r2SCAN with HSE06 band edges run on Mg2TaN3 (C2/m), S on N's site, site 8j at 0.25 0.17 0.27, in the growth that favours it most (remark: further charges may be stable) finished: defect formation energy ΔH_D,q (q = +1, E_F = E_V) = 0.57 eV, defect formation energy ΔH_D,q (q = 0, E_F = E_V) = 2.70 eV
r2SCAN meta-GGA run on 3C-BaRuO₃ finished: net magnetization = 0.40 T, spin polarization of the density of states at the Fermi level = -58 % [lab value: saturation moment per atom 0.16 μB (3C cubic perovskite)]
RPBE run on HoRuGe (Pnma), (101) surface finished: ΔE_C (RPBE) = 1.56 eV
r2SCAN meta-GGA run on Y3Pt12Sb (P4/mmm) finished: reflectance trough wavelength = 740 nm, dip reflectance = 50 %
r2SCAN meta-GGA run on AgBi₂F₈ (C2/m, no. 12) finished: crystallographic density D_x = 7.62 g/cm^3
r2SCAN+rVV10 run on C₁₂H₂₀CuN₁₂Na₂O₁₈ (P1̄, no. 2) finished: C45 = -9.1 GPa, C46 = 4.8 GPa, C56 = -5.8 GPa
r2SCANh run on Cu₁₆GeB₁₆Se₁₅S₁₆ (P1, no. 1) finished: cell volume per atom = 15.4 A^3/atom
r2SCAN+rVV10 and r2SCAN run on BaSrMgAs₂ (Cmc2₁, no. 36) (remark: signs depend on the cell's orientation) finished: piezoelectric polarisation per unit strain, e15 = 0.06 C m⁻², piezoelectric polarisation per unit strain, e24 = 0.29 C m⁻², piezoelectric polarisation per unit strain, e31 = -0.03 C m⁻², piezoelectric polarisation per unit strain, e32 = 0.46 C m⁻², piezoelectric polarisation per unit strain, e33 = -0.61 C m⁻²
LAK run on full-Heusler Cu₂MnIn finished: cell volume per atom = 15.7 A^3/atom [lab value: volume 15.02 Å³/atom (diffraction)]
r2SCAN+rVV10 run on C16H14F2N2O2 (P-1) finished: E_hull = 238 meV/atom, cohesion energy = 5.09 eV atom⁻¹, crystallographic density D_x = 1.52 g/cm^3
r2SCAN+SOC run on Pd₆PtAg (P4/mmm, no. 123) finished: orbital moment per Ag atom (M ∥ c) = 0.005 μ_B, Ag orbital moment for magnetization along the a axis = 0.006 μ_B
r2SCAN+SOC run on InPSe₃S (P1, no. 1), mobile electrons finished: S (900 K, doping 1e+18 cm⁻³) = -642 uV/K, S (900 K, doping 1e+19 cm⁻³) = -445 uV/K, S (900 K, doping 1e+20 cm⁻³) = -255 uV/K, S (900 K, doping 1e+21 cm⁻³) = -113 uV/K